compound, space group, case, theory, remark, result, experiment
a-Hf0.9B0.1O1.95 deposited on 1L-MoS2, -, -, r2SCAN, a learned potential made the glass; this method failed its lab check, insulator density 8.177 g/cm³; insulator's optical permittivity 3.828, -
tetragonal ZnV2O4, "I41/amd, #141", +3% biaxial (100) strain at constant perpendicular cell length, HSE06, -, largest spin moment on one atom 1.838 μB, "unstrained ZnV2O4 (I41/amd): ordered moment 0.65 μB (for V, 1.8 K, neutron powder diffraction)"
orthorhombic MgCuP, "Pnma, #62", 300 K, r2SCAN, -, lattice thermal conductivity 2.5 W/(m K); isotopically pure lattice thermal conductivity 2.5 W/(m K); lattice thermal conductivity in 100 nm grains 1.9 W/(m K); lattice thermal diffusivity 0.96 mm²/s; isochoric heat capacity 2.58 MJ/(m³ K); heat capacity weighted anharmonic linewidth percent of frequency 3.4, "thermal conductivity 2.5 W/(m K) (polycrystal, 340 K, less the electrons' part, total conductivity less Wiedemann-Franz part)"
orthorhombic Y6Co2Cu, "Immm, #71", -, r2SCAN, -, formation energy -0.06 eV/atom, -
hexagonal molybdenum ditelluride, -, "+1.2% shear, axes [11-20] and [0001]", vdW-DF-cx, without LO-TO splitting, highest zone-center phonon 292 cm-1, unstrained MoTe2 (P63/mmc): highest zone-centre phonon 290 cm⁻¹ (micro-Raman)
chalcopyrite zinc germanium phosphide, -, "V_Zn (q = 0), Zn-rich growth conditions", r2SCAN, -, unrelaxed formation energy 3.57 eV; change of net moment 0.0 μB, -
B1 barium oxide, -, "O_i, growth conditions giving the lowest defect formation energy", r2SCAN with HSE06 band edges, further charges may be stable, formation energy with Fermi level at valence band top (charge 0) 0.78 eV; formation energy with Fermi level at valence band top (charge -1) 3.53 eV; formation energy with Fermi level at valence band top (charge -2) 5.18 eV, -
hexagonal PrCo(CN)6, "P63/mmc, #194", -, r2SCAN, -, rms displacement along one axis at 0 K (Pr) 0.035 Å; rms displacement along one axis at 0 K (Co) 0.040 Å; rms displacement along one axis at 0 K (C) 0.067 Å; rms displacement along one axis at 0 K (N) 0.086 Å, -
monoclinic AgCdInSe3, "Cm, #8", -, r2SCAN, -, electronic permittivity by r2SCAN 8.32, -
monoclinic Hf2TiC2, "C2/m, #12", -, PBEsol+DMFT at 600 K with a fixed double counting, -, "magnetic ions' share of the states at the poorer edge of the gap by DMFT, taken as 0 if there is no gap or a wide band sets it 0.00 %", -
AgIn5Se8(001) (P-42m)/AgGaS2(101) (I-42d), -, -, r2SCAN+rVV10, -, work of separation 0.415 J/m²; shortest distance across 2.45 Å; interface dipole -0.435 eV, -
trigonal Rb2BaO2, "P-3m1, #164", -, r2SCAN+rVV10, -, electron mass (in the ab plane) 0.46 m_e; electron mass (along c) 0.47 m_e, -
orthorhombic MgTi4N5, "Immm, #71", -, r2SCAN, -, density 4.99 g/cm³; energy above competing phases 7 meV/atom; cohesive energy 6.24 eV/atom; states at Fermi level 0.30 per eV per atom, -
"β-Ga2O3/β-Al0.5In0.25Ga1.25O3 interface, strained to β-Al0.5In0.25Ga1.25O3 (−201)", -, -, a dielectric-dependent hybrid + spin-orbit coupling, -, electron barrier from the first layer into the second 0.305 eV; computed first layer's gap 4.977 eV; computed second layer's gap 5.127 eV, -
rocksalt cesium hydride, "Fm-3m, #225", -, optB86b-vdW, -, volume 31.1 Å³/atom, volume 32.40 Å³/atom (diffraction)
amorphous Ge7S85Te8, -, -, r2SCAN+rVV10, a learned potential made the glass, density 2.526 g/cm³; Young's modulus 10.453 GPa; mean coordination 2.163; mean bond length 2.174 Å; formation energy 0.025 eV/atom, -
trigonal CaPbCdBr6, "P-31c, #163", -, r2SCAN+rVV10, -, nearest neighbours (Cd–Br) 2.77 Å; nearest neighbours (Ca–Br) 2.88 Å; nearest neighbours (Pb–Br) 3.03 Å, -
orthorhombic Fe3Co2Pt3, "Immm, #71", -, r2SCAN, -, formation energy -0.22 eV/atom, -
orthorhombic Ba8Au2In3, "Cmmm, #65", -, r2SCAN, -, resistivity times mean free path along worst axis 38.3 ×10⁻¹⁶ Ω m², -
(010)-oriented monoclinic Ba2PtAs2 surface, "C2/m, #12", 6.4 Å thin film, WC, -, work function 2.35 eV, -
triclinic Co7(HPO4)4(PO4)2, "P-1, #2", -, r2SCAN+U, -, bulk modulus 115 GPa, -
scheelite-type BaWO4, I41/a, "F on O's site, in the growth that favours it most", r2SCAN with HSE06 band edges, -, formation energy with Fermi level in mid gap 0.61 eV, -
Cu3Au4Ga, Cmmm, -, r2SCAN, -, states at the Fermi level 0.29 per eV per atom, -
(0001)-oriented trigonal Ta3TeI3Br4 surface, "P3m1, #156", -, "HSE06, as a correction to r2SCAN+rVV10", from the mean of two unlike faces, surface ionisation energy by HSE06 5.35 eV; surface electron affinity by HSE06 3.93 eV, -